First-principles data

formula; symmetry; case; theory; remark; result; experimental value
rock salt SrS; -; (001) in-plane biaxial strain of +3.6%; DFT-LDA; -; "orientationally averaged effective hole mass (harmonic average) 0.504 m₀; energy relative to the unstrained structure 26.48 meV atom⁻¹; avg. in-plane stress (+ = tension) 4.281 GPa"; -
Gd2Cu4Ga5P9 (gadolinium copper gallium phosphide); R3m; -; r²SCAN; the magnetic order is undecided; total magnetic moment per atom 0.00 μB/atom; -
vacancy-ordered double perovskite Cs2TeBr6; Fm-3m; -; GGA-PBE; -; "ρ 3.98 g/cm³; E_compound − E_competing phases -92 meV atom⁻¹; energy of cohesion 2.46 eV/atom"; -
rock-salt KCl; Fm-3m; -; PBE+D3(BJ); -; "polycrystalline Poisson's ratio ν (Hill average) 0.270; aggregate compressional wave velocity VP 4.011 km/s; shear sound speed (polycrystalline) 2.251 km/s; elastic-constant Debye temperature TD 237.3 K"; Poisson's ratio = 0.29 (rocksalt), longitudinal speed of sound = 3.947 km/s (rock salt, single crystal, 298 K, Hill average of single-crystal elastic constants, ultrasonic pulse), transverse speed of sound = 2.17 km/s (from the shear modulus and density), Debye temperature = 230 K (approximate)
Sc-Rh-Bi compound Sc2RhBi; Fm-3m; -; r²SCAN; -; "ρ 8.17 g/cm³; energy of cohesion 4.54 eV/atom; density of states at the Fermi level 0.661 per eV per atom"; -
HfTa2CN2; P3m1; constrained to the HfZr2CN2 lattice; GGA-PBEsol; -; "electronic DOS in a window of about ±0.2 eV centered on the Fermi energy 0.409 states/eV per atom; direction-averaged Drude plasma frequency 7.454 eV; ħω_p,ab 7.570 eV; ħω_p,c 7.217 eV; ⟨ρλ⟩ (orientational average) 7.261 10⁻¹⁶ Ω m²; bulk resistivity × MFP, basal plane 7.001 10⁻¹⁶ Ω m²"; -
V2BS; P63/mmc; -; r²SCAN; -; total magnetic moment per atom 0.00 μB/atom; -
CuI, doped with 10^15.1 cm⁻³ Zn, grown at 350 °C with anion share 1; -; -; HSE (33% exact exchange) with PBEsol spin-orbit shift; -; acceptor binding energy 0.150 eV; -
Lu2AsBr2; P-3m1; -; GGA-PBEsol; -; "maximum-to-minimum directional resistivity ratio 54.20; ρel-ph (T = 300 K, lowest-resistivity direction) 20.00 μΩ-cm; 300 K nanowire resistivity for a square cross section 8 nm on a side 34.8 μΩ-cm; electron momentum relaxation time at 300 K (Drude model) 13.6 fs; plasma frequency (PBEsol) 3.47 eV; phonon-limited electrical resistivity at 77 K from the Ziman formula 5.72 μΩ-cm"; -
hcp Zn; P63/mmc; at 20 GPa; GGA-PBEsol; -; "electronic DOS in a window of about ±0.2 eV centered on the Fermi energy 0.184 states/eV per atom; average Fermi velocity 11.48 10⁵ m/s; direction-averaged Drude plasma frequency 8.026 eV; ħω_p,ab 7.173 eV; ħω_p,c 9.505 eV; ⟨ρλ⟩ (orientational average) 10.70 10⁻¹⁶ Ω m²"; Zn (P63/mmc) at ambient pressure: plasma energy = 10.01 eV, plasma energy = 10 eV
ordered ZrBr1.5Cl1.5; Pmmn; -; HSE; -; calculated smallest direct gap 1.10 eV; -
LiTiCo2H6 (lithium titanium cobalt hydride); Fm-3m; -; r²SCAN; -; "ρ 4.54 g/cm³; energy of cohesion 3.18 eV/atom; density of states at the Fermi level 0.26 per eV per atom"; -
USb2O6; C2/m; -; r2SCAN+rVV10; -; "electron DOS mass 26.40 m₀; electron effective mass in the lightest direction 5.38 m₀; energy of the next band above the CBM at the same k-point, relative to the CBM 0.04 eV; DOS effective mass md* for holes 1.07 m₀; hole effective mass in the lightest direction 0.63 m₀; hole effective mass in the heaviest direction 1.90 m₀"; -
gamma-TiAl; P4/mmm; (001) in-plane biaxial strain of +1.5%; r²SCAN; -; room-temperature resistivity 18.1 μΩ-cm; unstrained TiAl (phase not stated): resistivity = 48.5 μΩ cm (fused sample)
BiSbCl2; C2/m; -; r2SCAN+D4; -; E_form -0.76 eV/atom; -
Li4BN2(N3); R-3m; -; r²SCAN; -; E_form -0.55 eV/atom; -
MnSeO3; Pnma; -; r2SCAN+U; -; mean atomic volume 12.4 Å3/atom; volume = 12.33 Å³/atom (diffraction)
In3O3(BO3); R3; -; an optimally tuned hybrid (PBE-based); -; "tuned percentage of short-range HF exchange 24.6 %; spread Ω of the Wannier function used in the optimal tuning 0.98 Å²"; -
TiPtBe2; Fm-3m; -; r²SCAN; -; total magnetic moment per atom 0.00 μB/atom; -
Ga(NH3)H3; Pmn2_1; -; HSE06+D3; -; "calculated smallest direct gap 6.35 eV; ρ 1.72 g/cm³; E_compound − E_competing phases 31 meV atom⁻¹"; -
ZnIn2Te4 (zinc indium telluride); I-42m; -; HSE; -; calculated band gap 1.45 eV; ZnIn2Te4 (I-4): band gap = 1.4 eV (indirect, photoconductivity)
Mn2FeIrSi (manganese iron iridium silicide); P2_1; -; r²SCAN; -; "maximum atomic magnetic moment μ_max 3.71 μ_B; magnetization 1.11 T; absolute value of the spin polarization at EF 4 %; E(lowest non-FM order) − E(FM) -36 meV per magnetic atom"; -
ordered Mg0.5Zn0.5Pd; P4/mmm; -; GGA-PBEsol; -; mean atomic volume 14.4 Å3/atom; -
Ta3HfC4 (tantalum hafnium carbide); I4/mmm; -; PET-OMAD-S (machine-learned potential); -; mean atomic volume 11.2 Å3/atom; -
Ti-Co-Bi compound Ti4CoBi2; I4/mcm; -; GGA-PBE; -; mean atomic volume 19.5 Å3/atom; -
Sr-Ca-Pd compound Sr3CaPd; Pm-3m; -; r²SCAN; -; E_form -0.26 eV/atom; -
Ag-Cu-Al compound AgCuAl; F-43m; constrained to the RuCuAl lattice; rev-vdW-DF2; -; "electronic DOS in a window of about ±0.2 eV centered on the Fermi energy 0.360 states/eV per atom; average Fermi velocity 12.01 10⁵ m/s"; -
Y-Co-Al compound YCoAl5; P4/mmm; element: Al; PBEsol, harmonic; -; single-axis r.m.s. vibration amplitude of aluminum at 298 K calculated with the PBEsol functional 0.085 Å; -
NbC (niobium carbide); P6_3/mmc; -; GGA-PBEsol; -; "logarithmically averaged phonon energy ħω_log 32.8 meV; London penetration depth λL in the clean limit 69 nm; ξ0 (clean limit) 276 nm; spread of SC gap Δ(k) over the FS 30 %; λ⟨ω²⟩ 936 meV²"; -
La-Ni-Rh compound La2Ni3Rh; R-3m; -; r²SCAN; -; "ρ 9.16 g/cm³; energy of cohesion 4.95 eV/atom; density of states at the Fermi level 0.67 per eV per atom"; -
Cr5S3Cl4; Cm; -; r2SCAN+rVV10; -; "ρ 3.66 g/cm³; E_compound − E_competing phases 34 meV atom⁻¹; energy of cohesion 3.91 eV/atom; density of states at the Fermi level 0.15 per eV per atom"; -
W2MoS6 (tungsten molybdenum sulfide); Cm; sheet, 2L; PET-OMAD-S+D3(BJ) (machine-learned potential); -; energy of cleavage 0.94 J m-2; -